First-principles data

crystal  symmetry  case  lab value  functional  remark  result
B3 BeTe  -  -  -  HSE06+D3  -  magnetic moment 0.00 μ_B/atom
RbBaBi₆  Fm3̄m  -  -  r2SCAN+rVV10  -  compression modulus 42 GPa
C₁₈H₁₂N₆NiS₄  P1̄  at 3 GPa  -  HSE06+D3(BJ)  -  computed energy band gap 1.98 eV
K₂ThTeO₆  Fm3̄m  -  -  DFT (r2SCAN)  -  energy separation ΔE to the next valence band 0.00 eV
BiCuGe₂O₆  C2/c  -  -  DFT (r2SCAN)  -  volume 13.8 Å^3/atom
Ge0.9375Sn0.0625/Si0.46875Ge0.53125 on Si0.25Ge0.75(001)  -  -  -  HSE06 + SOC  -  conduction band discontinuity ΔE_c (positive if higher in the second layer) -0.208 eV; valence band discontinuity ΔE_v (positive if higher in the first layer) 0.523 eV; computed bandgap of the first layer 0.521 eV; computed bandgap of the second layer 0.836 eV
88.9SiO₂–11.1Y₂O₃ glass (mol%)  -  -  -  hybrid DFT (HSE06)  a learned potential made the glass  computed E_gap (incl. tail states) 5.889 eV
GaAl₂As₃  C222₁  -  -  GFN1-xTB (tight binding)  -  volume 22.4 Å^3/atom
K₄Au₂IBr  P2/m  -  -  hybrid DFT (HSE06)  -  computed energy band gap 3.17 eV
NaLiBe2As2  P-3m1  -  -  MACE-MPA-0 (machine-learned potential)  -  ΔH_f -0.43 eV atom⁻¹
VAu₂  Cmcm  -  volume = 15.93 Å³/atom (diffraction)  rVV10  -  volume 17.2 Å^3/atom
Ta3MoAsP3  Amm2  V substituting for Mo, 16.7% V  -  DFT-PBEsol  -  density of states within about 0.4 eV of the Fermi energy 0.318 states/eV per atom
TiMo₂  P6₃/mmc  -  -  DFT (LDA)  -  density of states within about 0.4 eV of the Fermi energy 0.779 states/eV per atom
Zr₅ZnAs₃  P6₃/mcm  -  -  DFT (r2SCAN)  -  minimum zirconium–zinc bond distance d_min 2.68 Å; minimum zirconium–arsenic bond distance d_min 2.82 Å; nearest-neighbour spacing d(Zr–Zr) 2.82 Å
AgGeNbO₅  C2/c  -  -  DFT (r2SCAN)  -  electron occupation of the 4d subshell per niobium atom 2.5; Nb 4d-band center vs. VBM (occupied states) -4.79 eV; electron occupation of the 2p subshell per oxygen atom 5.0; O 2p-band center vs. VBM (occupied states) -3.44 eV
ZnMn₂O₄  I4₁/amd  -  bulk modulus = 197 GPa (powder, high-pressure X-ray diffraction)  r2SCAN+U  -  compression modulus 157 GPa